Calculated properties

crystal	space group	system	theory	atomic volume [A^3/atom]	measured
spinel magnesium orthogermanate	-	-	PBEsol	10.1	volume 10.01 Å³/atom (diffraction)
SiP2O7	R-3	-	r²SCAN	11.6	SiP2O7 (P21/c): volume 11.01 Å³/atom (diffraction)
CsEuInTe3	Cmcm	-	PBE	43.1	-
indium phosphide	-	-2% uniaxial strain parallel to [111]	LDA	24.8	unstrained InP (F-43m): volume 25.03 Å³/atom (diffraction)
Na2Ti2OTe2	I4/mmm	-	r²SCAN+rVV10	20.4	-
Cu	Fm-3m	at 3 GPa	PET-OMat-S (machine-learned potential)	11.6	Cu (Fm-3m) at ambient pressure: volume 11.58 Å³/atom (diffraction)
HfMoC	P3m1	-	PET-MAD-S 1.6 (machine-learned potential)	13.9	-
MnNi5CuAl	Immm	-	r²SCAN	11.2	-
Tl2DyCuSe3	R3m	-	r²SCAN	26.8	-
TiRuCN	P3m1	-	r²SCAN	10.1	-
tetragonal rubidium hexabromotellurate	-	-	r²SCAN+rVV10	34.1	-
Ca2Si	Fm-3m	-	PBE	30.6	-
HfZrNb2Ge	I4/mmm	-	r²SCAN	19.1	-
Ni3VS4	P-43m	-	r²SCAN	18.0	-
Sc3AlO3N2	P3m1	-	r²SCAN	10.8	-
BiHgF5	P3m1	-	HSE06	14.9	-
LiYAl6	Fm-3m	-	r²SCAN	18.0	-
W3IrPt2	P-6m2	-	r²SCAN	15.2	-
niobium phosphide	I41md	-	PBE	16.0	-
barium pernitride	C2/m	-	r²SCAN+D3	19.1	BaN2 (C2/c): volume 18.39 Å³/atom (295 K, diffraction)
Li5TlO3	P3m1	-	r²SCANh	11.0	-
Y9Co2Zn8	Cmmm	-	r²SCAN	21.8	-
RhIrO4	P21/c	-	r²SCAN	10.5	-
uranium trioxide	Pmmm	-	r²SCAN	18.3	UO3 (Pm-3m): volume 18.06 Å³/atom (diffraction)
Ag2MgO2	P41212	-	r²SCAN	14.3	-
CeMnSbO	P4/nmm	-	r²SCAN	21.1	-
CsKV2Cl6	P-6m2	-	r²SCAN+rVV10	25.3	-
(NS2Cl4)2(SO4)	P1	-	r²SCAN+D4	21.9	-
pyrite-type platinum dibismuthide	-	-	PBEsol	25.3	volume 25.08 Å³/atom (diffraction)
zinc-blende aluminum phosphide	-	+1% uniaxial strain parallel to [001]	PET-OMAD-S (machine-learned potential)	20.5	-
Li2TaNbO6	C2	+0.5% uniaxial strain parallel to [010]	PBE	12.6	-
RePt	Pmma	-	PBE	15.1	-